DFT results

With DFT-HSE06, we obtain for C5H8N4O3 (#4) a theoretical least direct gap of 3.95 eV and a theoretical band gap with spin-orbit coupling of 3.47 eV.
With r²SCAN+rVV10, we obtain for La4ScTe5 (#139) a wavelength (dip in reflectance) of 520 nm and a reflectance (dip in reflectance) of 16 %.
With r²SCAN+rVV10, we obtain for Pd2AgBi (#225) a volume of 17.9 Å³/atom.
Calculations on Bi8AuAsCl9 (#14) with r²SCAN+rVV10 yield a field gradient Vzz (As) of -3.98 ×10²¹ V/m², a field gradient's asymmetry (As) of 0.16, a quadrupole coupling size (As) of 29.9 MHz and a highest NQR line (As) of 15.0 MHz.
With DFT-r2SCAN, we obtain for Pd4Pt5Cu2 (#12) an absorption of a small sphere in water (400 to 700 nm) of 13 μm²/μm³ and an absorption of a small sphere in water (700 to 1350 nm) of 2.3 μm²/μm³.
Calculations on Na2ZnPtO4 (P2/m) with DFT-r2SCAN yield an energy of formation of -1.39 eV/atom.
Calculations on amorphous Ga17Ge16Se67 with DFT-r2SCAN (remark: a learned potential made the glass) yield a static dielectric constant of 9.05.
Calculations on Sc3NS3 (#62) with DFT-r2SCAN yield a lattice thermal conductivity in its best direction at 300 K by the Boltzmann equation in r2SCAN of 5.91 W/(m K).
With DFT-r2SCAN, we obtain for LaPd4Sb (#65) (remark: metallic, and in good metals electrons carry most of the heat) a bulk over shear modulus of 3.30, a longitudinal sound speed of 4.30 km/s, a transverse sound speed of 2.00 km/s, a mean sound speed of 2.25 km/s, a Debye temperature of 249 K and a minimum lattice thermal conductivity of 0.64 W/(m K).
Calculations on C13H10N2O6S (#2) with r²SCAN+rVV10 yield a field gradient Vzz (S) of 4.90 ×10²¹ V/m², a field gradient's asymmetry (S) of 0.19, a quadrupole coupling size (S) of 8.22 MHz and a highest NQR line (S) of 4.14 MHz.
Calculations on Rb3PdH5 (#127) with DFT-HSE06 yield a theoretical least direct gap of 3.82 eV and a theoretical band gap with spin-orbit coupling of 3.78 eV.
With SevenNet-0+D3(BJ) (machine-learned potential), we obtain for SrLaF5 (P4/mmm) an energy of formation of -4.02 eV/atom.
With DFT-r2SCAN, we obtain for Sm2Pd5Cu5 (#65) a density of 9.70 g/cm³, an energy above competing phases of 50 meV/atom and a states at Fermi level of 0.40 per eV per atom.
Calculations on CaNiH3BP2O10 (#15) with DFT-HSE06 yield an electronic permittivity of 2.70, a refractive index of 1.64, a birefringence of 0.043, a reflectance below the gap of 0.059 and an electronic polarisability of 15.1 Å³ per formula unit.
Calculations on URu2Zn (#123) with DFT-r2SCAN yield a plasma frequency of 3.61 eV, a rms Fermi velocity of 4.05 ×10⁵ m/s, a resistivity times mean free path of 17.9 ×10⁻¹⁶ Ω m², a lowest plasma frequency of 3.07 eV, a highest plasma frequency of 4.48 eV and a resistivity times mean free path along best axis of 11.8 ×10⁻¹⁶ Ω m².
With DFT-r2SCAN, we obtain for KLi2VO4 (#121) (remark: without LO-TO splitting) a top optical phonon of 833 cm-1.
With r²SCAN+U+rVV10, we obtain for AgBiMnCl6 (#163) a mean field temperature of 3.1 K and a Curie Weiss temperature of -6.0 K.
Calculations on electrons in the conduction band of Cd4ZnO5 (#160) with r²SCAN + spin-orbit coupling (remark: The undoped crystal's own electrons and holes change the coefficient by 10 μV/K or more up to 10¹⁸ per cm³ at 300 K, up to 10¹⁹ at 600 K and up to 10¹⁹ at 900 K, and the second set's often at heavier doping and lower temperature too. Those values hang on the gap, and on giving electrons and holes the same relaxation time. r2SCAN usually makes a gap too narrow) yield a Seebeck coefficient at 300 K (doping 1e+18 per cm³) of -145 μV/K, a Seebeck coefficient at 300 K (doping 1e+19 per cm³) of -62 μV/K and a Seebeck coefficient at 300 K (doping 1e+20 per cm³) of -26 μV/K.
Calculations on BaPtSnGe2 (#107) with MACE-MPA-0 (machine-learned potential) yield an elastic constant C44 of 28.49 GPa, a Poisson's ratio (Hill average) of 0.314, a longitudinal speed of sound in a polycrystal of 3.599 km/s, a transverse speed of sound in a polycrystal of 1.873 km/s and an elastic Debye temperature of 216.0 K.
With r²SCAN+U, we obtain for MnPO4·H2O(001) (#15) (a half layer of Mn termination above O, from the bulk band edges) a surface ionization energy of 7.49 eV.
Measurements on BaTiO3 (P4mm) find a = 4, c = 4.018 Å (diffraction). With r²SCAN+rVV10, we obtain for tetragonal perovskite barium titanate a lattice constant a of 3.967 Å and a lattice constant c of 4.065 Å.
With r²SCAN+rVV10, we obtain for cubic TiNiSn(110) covered by cubic FeRh(110) a shortest distance across of 2.47 Å and an interface dipole of 0.70 eV.
Calculations on CrTiTe4 (#10) with r²SCAN+rVV10 yield a log moment slope with log volume of 0.27 and a hydrostatic bulk modulus of 29.2 GPa.
Calculations on Zr5CoZn4 (#123) with r²SCAN + spin-orbit coupling yield an orbital moments (spins along c, Co) of 0.055 μB and an orbital moments (spins along a, Co) of 0.056 μB.
Calculations on Mg3IrCu2 (#164) with DFT-r2SCAN yield a width of hyperbolic range of 0.00 eV and a mean interband ε2 from 800 to 2500 nm of 55.
With r²SCAN+rVV10, we obtain for the rutile-structured SnO2(100)–Sn(100) interface (remark: this method failed a lab check: a work of adhesion's change between two substrates) a work of separation of 0.79 J/m², a work of adhesion (at most twice the metal's surface energy) of 0.79 J/m² and a contact angle of 71 degrees.
With DFT-HSE06, we obtain for NaAu3HfTe4 (#215) (biaxial ε∥ = +1.2%, (001) plane) a density of 7.612 g/cm³, a mean distance to the nearest neighbour of 2.777 Å, a shortest distance from Te to its first shell of neighbours of 2.719 Å, a longest distance from Te to its first shell of neighbours of 2.976 Å and a strain normal to the (001) plane of -1.292 %.
Calculations on CoCrV4O12 (#1) with r²SCAN+U yield a site moments (Co) of -2.55 μB and a site moments (Cr) of 2.42 μB.
Calculations on B2 ScCd with DFT-r2SCAN yield a mean Bader charge (Sc) of 1.45 e and a mean Bader charge (Cd) of -1.45 e.
Calculations on Pd5GeSb (#123) with DFT-r2SCAN yield a nearest neighbours (Pd–Ge) of 2.50 Å and a nearest neighbours (Pd–Sb) of 2.84 Å.
Calculations on hexagonal Ti(10-11) covered by monoclinic Nb6C5(021) with r²SCAN+rVV10 yield a work of separation of 5.00 J/m², a shortest distance across of 2.03 Å and a contact potential of -0.09 eV.
With DFT-r2SCAN, we obtain for Mg3Pd2In2 (#166) an energy of formation of -0.50 eV/atom.